Simulation summary

monoclinic Sn6S2PoTe3 (C2/m), +2.25% [010] uniaxial strain by hybrid DFT (HSE06) → calculated electronic band gap 0.0 eV
Mg2Cd2Te3Se (P-4m2) by DD-r²SCANH with spin-orbit coupling → calculated electronic band gap 2.3 eV
monoclinic YUPu2N4 (P2/m) by hybrid DFT (HSE06) → calculated electronic band gap 0.0 eV
tetragonal KNa2SbSe4 (I-42m) by hybrid DFT (HSE06) → calculated electronic band gap 2.4 eV
trigonal SrAl2C2 (P-3m1) by hybrid DFT (HSE06) → calculated electronic band gap 1.1 eV
Ni3IrPt4 (I4/mmm) by DFT (PBEsol) → calculated electronic band gap 0.0 eV
tetragonal CuAlSnSe4 (I-4) by hybrid DFT (HSE06) → calculated electronic band gap 1.8 eV [expt.: CuAlSnSe4 (tetragonal): band gap = 1.9 eV]
orthorhombic BaNd2NiO5 (Immm) by hybrid DFT (HSE06) (remark: 4f levels left out) → calculated electronic band gap 3.5 eV
monoclinic SrCu3Si2 (C2/m) by DFT (r2SCAN) → calculated electronic band gap 0.0 eV
Al3NPAs (Imm2) by PBEsol0 → calculated electronic band gap 1.9 eV
monoclinic Ni2Zn2Ga (C2/m) by DFT (r2SCAN) → calculated electronic band gap 0.0 eV
orthorhombic MnSiN2 (Pna2_1) by hybrid DFT (HSE06) → calculated electronic band gap 3.9 eV [expt.: band gap = 3.5 eV (powder, diffuse reflectance)]
trigonal Cm2SiI2 (P-3m1) by hybrid DFT (HSE06) → calculated electronic band gap 0.0 eV
triclinic Li2TlMnCl6 (P-1) by hybrid DFT (HSE06) → calculated electronic band gap 1.1 eV
orthorhombic Lu2O3 (Cmcm), -2% (010) biaxial strain by hybrid DFT (HSE06) → calculated electronic band gap 4.0 eV [expt.: unstrained Lu2O3 (cubic, Ia-3): band gap = 5.8 eV]
B2 CoFe (Pm-3m), +1.6% uniaxial strain along [001] by rVV10 → calculated electronic band gap 0.0 eV [expt.: unstrained CoFe (phase not stated): band gap = 0 eV (metallic, no gap)]